DFT results

1. rock-salt CaS in Fm-3m: PBE α_V/3 (300 K) 14.54 ×10⁻⁶ K⁻¹, overall Grueneisen parameter (T = 300 K) 1.510, heat capacity at 300 K under constant pressure 47.20 J/(mol K), standard entropy at 298.15 K 57.70 J/(mol K); vs experiment: linear thermal expansion coefficient = 17 10⁻⁶/K (rock salt, 298 K), heat capacity = 47.4 J/(mol K) (300 K), standard entropy = 13.5 cal/(mol K) (crystalline solid, 298.15 K, low-temperature calorimetry)
2. half-Heusler LiAlSi: PBEsol minimum optical phonon frequency ω_min at the Γ point (imaginary modes negative) 348.1 1/cm, α_V/3 (300 K) 11.58 ×10⁻⁶ K⁻¹, overall Grueneisen parameter (T = 300 K) 1.125, heat capacity at 300 K under constant pressure 63.78 J/(mol K), standard entropy at 298.15 K 60.72 J/(mol K)
3. geikielite (magnesium titanate) (MgTiO3): PBEsol minimum optical phonon frequency ω_min at the Γ point (imaginary modes negative) 223.6 1/cm, α_V/3 (300 K) 8.050 ×10⁻⁶ K⁻¹, overall Grueneisen parameter (T = 300 K) 1.389, heat capacity at 300 K under constant pressure 92.90 J/(mol K), standard entropy at 298.15 K 75.10 J/(mol K); vs experiment: linear thermal expansion coefficient = 9.2 10⁻⁶/K (313 to 673 K, commercial dielectric ceramic grade), heat capacity = 91.88 J/(mol K) (298 K), standard entropy = 74.52 J/(mol K) (298 K)
4. trigonal Li₃CoF₅ in P3: harmonic phonons (r²SCAN+U, with PBEsol+U's Born charges) r2SCAN+U vibrational entropy S_vib at 298 K 178.2 J/(mol K), lowest phonon frequency at cell-doubling wave vectors (r2SCAN+U, negative if imaginary) 48 1/cm, upper limit over lower limit of the lowest-frequency gap in the r2SCAN+U phonon spectrum (set to 1 without a gap) 1, highest Γ-point phonon frequency without LO-TO splitting (r2SCAN+U) 616 1/cm, imaginary soft-mode frequency from r2SCAN with a Hubbard U correction (most negative value, 0 if none) 0 1/cm, softest zone-centre optic mode frequency (r²SCAN+U, negative when imaginary) 97 1/cm
5. rock-salt strontium telluride (SrTe): PBEsol α_V/3 (300 K) 15.25 ×10⁻⁶ K⁻¹, overall Grueneisen parameter (T = 300 K) 1.456, heat capacity at 300 K under constant pressure 49.90 J/(mol K), standard entropy at 298.15 K 91.70 J/(mol K)
6. antifluorite potassium selenide (K2Se) in Fm3̄m: PET-OMAD-S (machine-learned potential) minimum optical phonon frequency ω_min at the Γ point (imaginary modes negative) 115.8 1/cm, α_V/3 (300 K) 30.40 ×10⁻⁶ K⁻¹, overall Grueneisen parameter (T = 300 K) 1.396, heat capacity at 300 K under constant pressure 76.14 J/(mol K), standard entropy at 298.15 K 135.90 J/(mol K)
7. LuTi2Se4 in C2/m, double counting: fixed, kelvin: 600: PBEsol+DMFT at 600 K with a fixed double counting smaller of the magnetic-ion shares of the valence and conduction band edge states in DMFT, taken as 0 when no gap exists or a wide band sets it 0.0 %, electronic heat capacity coefficient by DMFT 34.3 mJ/(mol K²)
8. monoclinic MgBe₂H₆ in C2/c: PET-MAD, harmonic (on a structure that the potential relaxed and DFT didn't) ω_upper/ω_lower of the lowest phonon gap (MLIP, 1 if none) 1.01, zero-point vibrational energy (ZPVE) from a machine-learning interatomic potential 166.0 meV per atom, vibrational entropy at 298 K from a machine-learning potential 78.3 J/(mol K), harmonic phonon heat capacity at 298 K calculated with a machine-learned potential 95.4 J/(mol K)